{"compound": "SrAgAu2Al", "space_group": "I-4m2", "method": "r2SCAN meta-GGA", "calculated energy gap [eV]": 0.00}
{"compound": "rhombohedral Ce-Ir compound CeIr3", "space_group": "R-3m, no. 166", "method": "r2SCAN meta-GGA", "mean Ce Bader volume [Å^3]": 17.9, "mean Ir Bader volume [Å^3]": 17.7}
{"compound": "rhombohedral Mg-Ag-Au compound Mg4AgAu3", "space_group": "R-3m, no. 166", "method": "r2SCAN meta-GGA", "D(E_F) [per eV per atom]": 0.28}
{"compound": "orthorhombic cadmium(II) telluride", "space_group": "Pbca, no. 61", "method": "r²SCAN+rVV10 shifted to the HSE06 gap", "calculated absorption edge offset above E_g [eV]": 0.14, "lowest photon energy with direct absorption coefficient α_dir ≥ 10 μm⁻¹ [eV]": 2.77, "optical absorption coefficient for vertical transitions at a wavelength of 589 nm [per μm]": 4.0, "ideal solar cell efficiency for a 0.5 μm thick absorber with direct absorption only [%]": 25.6}
{"compound": "melt-quenched amorphous Te0.64Ge0.21In0.15", "method": "r²SCAN+rVV10", "remark": "a learned potential made the glass; its conductivities tend to be high", "Cahill–Pohl κ_min at 300 K [W m-1 K-1]": 0.27, "high-temperature amorphous limit of thermal conductivity (Cahill–Pohl) [W m-1 K-1]": 0.27, "longitudinal sound speed c_L [km/s]": 2.45, "transverse sound velocity [km/s]": 1.34}
{"compound": "orthorhombic CuO2Sr", "system": "Fe_Cu defect, substituted fraction x = 1/8", "method": "r²SCAN+rVV10", "density of states within about 0.4 eV of the Fermi energy [states/eV per atom]": 0.141, "DOS spin polarization near E_F [%]": 18.16, "net spin magnetisation per cell [μ_B]": 2.935, "maximum local spin moment [μ_B]": 2.772}
{"compound": "cubic rubidium thallium fluoride (RbTl4F12)", "space_group": "Im-3m, no. 229", "method": "r2SCAN meta-GGA", "Im ε_inter at ħω = 3 eV": 0.01, "Im ε_inter at ħω = 5 eV": 1.4}
{"compound": "tetragonal MgPb2S2Se", "space_group": "I4mm, no. 107", "method": "GGA-PBEsol", "directionally averaged hole effective mass (harmonic mean) [m_0]": 0.217}
{"compound": "rhombohedral strontium aluminum zirconium oxide (SrAl2ZrO6)", "space_group": "R32, no. 155", "method": "mTASK", "conduction-band effective mass [m_0]": 1.42}
{"compound": "TiSi2-type titanium digermanide", "method": "r2SCAN meta-GGA", "cell volume per atom [Å^3/atom]": 15.8, "measured": "volume = 15.97 Å³/atom (diffraction)"}
{"compound": "Fe2Si", "space_group": "P-3m1", "system": "dilute Co solute", "method": "r2SCAN meta-GGA", "remark": "it replaces Fe; with a chemical potential of -0.16 eV for the replaced atom", "dissolution energy from the elemental solute [eV]": -0.55}
{"compound": "CuCd2GaSe4", "space_group": "I-42m", "method": "HSE06+D3", "calculated minimum direct band gap [eV]": 1.47, "calculated E_gap with SO coupling [eV]": 1.38, "density ρ [g/cm3]": 5.75, "formation energy with respect to competing phases [meV atom⁻¹]": 19}